With HSE06@PBE, we obtain for GeSi3O8 (C2) (+2% biaxial strain in the (100) plane) a calculated energy gap of 6.91 eV.
Calculations on KTaS2 (P6_3/mmc) with HSE06 yield a calculated energy gap of 1.19 eV.
With PBEsol, we obtain for rock-salt ZrN (Fm-3m) (at 8 GPa) a calculated energy gap of 0.00 eV. Measurements on ZrN (Fm-3m) at ambient pressure find a band gap of 0 eV (a metal, no gap).
With HSE06, we obtain for BaSrPb (F-43m) a calculated energy gap of 0.46 eV.
Calculations on Ag2Al4Te7 (C2) with r2SCAN yield a calculated energy gap of 1.91 eV.
Calculations on PbBrCl (Pnma) with HSE06 yield a calculated energy gap of 4.34 eV.
With HSE06, we obtain for Cu2SiSe3 (Imm2) a calculated energy gap of 0.63 eV.
With HSE06+D3, we obtain for Hg3Xe (P63/mmc) a calculated energy gap of 1.70 eV.